Simulation summary

## SnRhLa (space group P-62m, #189)
r2SCAN results
B$_0$: 100 GPa

## InMg$_2$Ca (space group F-43m, #216)
r2SCAN results
elastic modulus c$_{11}$: 54.2 GPa
elastic modulus c$_{12}$: 30.7 GPa
elastic modulus c$_{44}$: 37.7 GPa

## ZnNaAsSe$_3$ (space group P2$_1$/m, #11)
HSE06 results
theoretical bandgap energy: 1.73 eV

## W2SO5 (space group P4mm)
PBEsol results
remark: doubtful
electron effective mass: 0.27 m_e

## manganese dioxide (MnO$_2$) (space group Pbcn, #60)
r2SCAN+U results
elastic modulus c$_{11}$: 308 GPa
elastic modulus c$_{12}$: 184 GPa
elastic modulus c$_{13}$: 138 GPa
elastic modulus c$_{22}$: 426 GPa
elastic modulus c$_{23}$: 122 GPa
elastic modulus c$_{33}$: 463 GPa

## CsCl-type potassium iodide
r2SCAN+rVV10 results
V/N: 38.1 Å^3/atom
lab value: KI (Fm-3m): volume 44.09 Å³/atom (diffraction)

## ordered CaIn$_{0.5}$Ga$_{0.5}$ (space group P4/mmm, #123)
r2SCAN results
V/N: 26.4 Å^3/atom

## RuLa$_2$Ca$_2$ (space group P4/mmm, #123)
r2SCAN results
number of electrons in occupied 5d states per La atom: 2.4
centre of gravity of the occupied La 5d states with respect to the Fermi energy: -1.51 eV
number of electrons in occupied 4f states per La atom: 0.2
centre of gravity of the occupied La 4f states with respect to the Fermi energy: -1.52 eV
number of electrons in occupied 4d states per Ru atom: 7.6
centre of gravity of the occupied Ru 4d states with respect to the Fermi energy: -2.12 eV

## AlY(111) surface (space group Pm-3m, #221)
r2SCAN results
E$_{vac}$ − E$_F$: 3.63 eV

## GeSi$_6$C (space group Amm2, #38), +0.75% uniaxial strain along [001]
optB88-vdW results
theoretical bandgap energy: 0.00 eV

## IrKSi (space group P4/nmm, #129)
r2SCAN+rVV10 results
NN Ir–Si separation: 2.38 Å
NN K–Si separation: 3.31 Å

## MgSrSF$_2$ (space group P4mm, #99)
r2SCAN results
energy above the ground-state hull: 78 meV/atom
atomisation energy per atom: 4.85 eV/atom
ρ: 3.46 g/cm^3

## ordered Cd$_{0.2}$Zn$_{0.8}$Se$_{0.8}$S$_{0.2}$ (space group Imm2, #44), missing zinc atom, site 4d at 0 0.2 0.02, in the growth that favours it most
r2SCAN with HSE06 band edges results
remark: further charges may be stable
defect formation energy with E$_F$ halfway between the VBM and CBM: 1.31 eV

## MnCa$_5$Se$_6$ (space group C2/m, #12)
r2SCAN+rVV10 results
average phonon frequency of the Ca atoms: 182 cm⁻¹
average phonon frequency of the Mn atoms: 101 cm⁻¹
average phonon frequency of the Se atoms: 130 cm⁻¹

## Ba2TiVS6 (space group C2/m)
r2SCAN results
net spin moment: 0.10 μ_B/atom

## BiSr$_4$SbO (space group I4mm, #107)
r2SCAN results
powder d$_{eff}$: 7.48 pm/V
largest second-harmonic generation d coefficient for all-parallel polarisations: 9.76 pm/V
Miller δ: 0.026 pm/V